[DFT-r2SCAN] LiNi2Al4 in R-3m: volume = 13.5 Å³ per atom
[GW (G₀W₀@PBEsol)] LiBr (lithium bromide) in Fm-3m, cubic, lattice fixed to that of LiCl: theoretical band gap = 7.77 eV [lab value: unstrained LiBr (NaCl structure, Fm-3m): band gap = 7.6 eV]
[DFT-r2SCAN] LaNi3Rh2 in Cmmm, orthorhombic: volume = 15.2 Å³ per atom
[DFT-PBE] NaAg2AlF6 in Fm-3m, cubic: net magnetic moment = 0.00 μB per atom
[r²SCAN+rVV10] SnBi2Po2Te2 in R-3m: formation energy = -0.24 eV per atom
[DFT-PBEsol] BiSbS3 in P21/m: formation energy = -0.32 eV per atom
[WC] alpha-titanium, (0001)-plane biaxial strain: +1.6%, cell clamped out of plane (remark: without LO-TO splitting): highest zone-center phonon frequency = 196 cm⁻¹
[DFT-PBE] NiAs-type AuSn, biaxial ε_∥ = +0.8%, (11-20) plane: volume = 24.2 Å³ per atom [lab value: unstrained AuSn (P63/mmc): volume = 22.35 Å³/atom (diffraction)]
[DFT-r2SCAN] Sc2BiSb in R-3m, rhombohedral: width of the hyperbolic range of photon energy = 0.00 eV, chroma C* = 3, lightness L* = 73, redness a* = 1, yellowness b* = -3, least plasma energy over polarisations = 2.57 eV
[DFT-r2SCAN] ZnAlPSe in Pmn21, orthorhombic: density = 3.83 g/cm³, energy above competing phases = 46 meV/atom, cohesive energy = 3.50 eV/atom
[DFT-r2SCAN] Fe5Pt3N in I-4m2: density = 12.88 g/cm³, energy above competing phases = 36 meV/atom, cohesive energy = 5.25 eV/atom, states at Fermi level = 0.55 per eV per atom
[DFT-r2SCAN] KInSe2 in R-3m, rhombohedral: volume = 27.4 Å³ per atom [lab value: KInSe2 (C2/c): volume = 31.17 Å³/atom (diffraction)]
[DFT-r2SCAN] ScTiBeSi2 in Cmcm, orthorhombic: density = 3.53 g/cm³, cohesive energy = 5.01 eV/atom, states at Fermi level = 0.47 per eV per atom
[r²SCAN+U] PbMnF6 in R-3, rhombohedral: net magnetic moment = 0.00 μB per atom
[DFT-r2SCAN] NaPb2SbS4 in Cm, monoclinic: formation energy = -0.69 eV per atom
[DFT-r2SCAN] Hf2CN in P4/mmm, tetragonal: resistivity from phonons at 300 K (in the basal plane) = 13.24 μΩ cm, resistivity from phonons at 300 K (along c) = 11.45 μΩ cm, electron-phonon coupling constant λ = 0.475, electrons' mean free path at 300 K = 9.584 nm
[revPBE+D3(BJ)] ordered In0.5Al0.5N in R3m, rhombohedral, biaxial ε_∥ = -1.5%, (0001) plane: theoretical band gap = 0.97 eV [lab value: In0.5Al0.5N (alloy, wurtzite, P63mc): optical gap = 2.56 eV (film, sputtered on sapphire, degenerate n-type 10^20-10^21 cm-3, Burstein-Moss shifted)]
[DFT-r2SCAN] RuBe2 in Fd-3m, cubic: net magnetic moment = 0.21 μB per atom
[DFT-r2SCAN] Pd (palladium), (001)-plane biaxial strain: +2.25%, cell clamped out of plane: resistivity at 300 K = 11.9 μΩ cm [lab value: unstrained Pd (Fm-3m): resistivity = 10.5 μΩ cm (electrical conductivity)]
[PBE+D3(BJ)] ZrTaS3Te in P3m1, trigonal: density of states within about 0.2 eV of the Fermi level = 0.810 states/eV per atom
[DFT-r2SCAN] Rb2B2S3O13 in C2, monoclinic: volume = 13.8 Å³ per atom
[DFT-HSE06] Rb2K2BeAs2 in R-3m: theoretical band gap = 1.38 eV
[r²SCAN+U fit to orders] La2NiMnO6 (lanthanum nickel manganite) in P21/c, monoclinic, transition: Curie: mean-field Curie temperature by the fit to orders = 383 K, Curie-Weiss temperature by the fit to orders = 350 K, magnon bandwidth by the fit to orders = 169 meV [lab value: LaMn0.5Ni0.5O3 (alloy, orthorhombic, Pnma): Curie-Weiss temperature = 300 K]
[DFT-r2SCAN] CaNiGe2 in Cmcm: formation energy = -0.57 eV per atom